First-principles data

Within DFT-PBE, Sr2RhH5 [#107] is found to have a volume of 14 Å³/atom. SrAl2P2 [#166] was studied in DFT-PBE, where its volume equals 23 Å³/atom. Within DFT (r2SCAN), ThUOs4 [#216] is found to have a volume of 18 Å³/atom. Within DFT-PBEsol, LiNi2CuB2 [#180] is found to have a volume of 10 Å³/atom. Within DFT (r2SCAN), LuYF6 [#187] is found to have a volume of 11 Å³/atom. Within DFT (r2SCAN), Rb2MnCl5 [#123] is found to have a volume of 31 Å³/atom. tetragonal LaC2 was studied in DFT-PBEsol, where its volume equals 16 Å³/atom. As measured, it has a volume of 16.95 Å³/atom (diffraction). Sr2HgN2 [I4/mmm] was studied in DFT-PBEsol, where its volume equals 20 Å³/atom. Within r²SCAN+D4, ZnW2O2S5 [#5] is found to have a volume of 24 Å³/atom. GaAl2P3 [#119] was studied in DFT-PBEsol, where its volume equals 20 Å³/atom. Within DFT (r2SCAN), CsCl-type VTc is found to have a volume of 14 Å³/atom. Experiment gives VTc (Pm-3m) a volume of 13.77 Å³/atom (diffraction). KTlPb2S3 [#11] was studied in r²SCAN+rVV10, where its volume equals 29 Å³/atom. Within hybrid DFT (HSE06), Sn2TaF9 [P-3m1] is found to have a volume of 19 Å³/atom. Within DFT (r2SCAN), Er4Sc2O9 [#12] is found to have a volume of 12 Å³/atom. Within DFT (LDA), LuTl3 [#221] is found to have a volume of 24 Å³/atom. Measurements on it find a volume of 25.18 Å³/atom (diffraction). Within r²SCAN+U, beta-GaO(OH) is found to have a volume of 8 Å³/atom. In experiments on GaO(OH) (Pnma), the volume is 8.19 Å³/atom (diffraction). Cs2ZnCl2F2 [#139] was studied in r²SCAN+rVV10, where its volume equals 24 Å³/atom. Ag2SnCl6 [P-31c] was studied in r²SCAN+rVV10, where its volume equals 24 Å³/atom. Within DFT-PBE, Zr2Mn3Sn [#166] is found to have a volume of 17 Å³/atom. Within DFT (r2SCAN), UOs2B2 [#139] is found to have a volume of 14 Å³/atom. CaF2-type PtAl2 was studied in AM05, where its volume equals 17 Å³/atom. In experiments on it, the volume is 17.20 Å³/atom (diffraction). delta-Pd2Al3 was studied in DFT (r2SCAN), where its volume equals 16 Å³/atom. Nd2SbTe3 [#115] was studied in r²SCAN+rVV10, where its volume equals 30 Å³/atom. GeWO5 [I4mm] was studied in CHGNet 0.3.0 (machine-learned potential), where its volume equals 17 Å³/atom. Within r²SCAN+rVV10, Cs2TcBr6 [Fm-3m] is found to have a volume of 33 Å³/atom. Within DFT-PBEsol, ordered Cd0.5Zn0.5Se [#115] (-2% strain applied along the [001] axis) is found to have a volume of 25 Å³/atom. Within DFT (r2SCAN), SrIrP [#198] is found to have a volume of 21 Å³/atom. Within r²SCAN+rVV10, Li2Si6O13 [C2] is found to have a volume of 13 Å³/atom. Cs4Ni3O7 [#5] was studied in r²SCAN+U, where its volume equals 20 Å³/atom. rutile GeO2 (+4.5% equibiaxial strain in (100)) was studied in optB86b-vdW, where its volume equals 10 Å³/atom. As measured, unstrained GeO2 (P42/mnm) has a volume of 9.23 Å³/atom (diffraction). SrCa2WO6 [#146] was studied in DFT (r2SCAN), where its volume equals 14 Å³/atom. Li4Sn [#225] was studied in DFT (r2SCAN), where its volume equals 24 Å³/atom.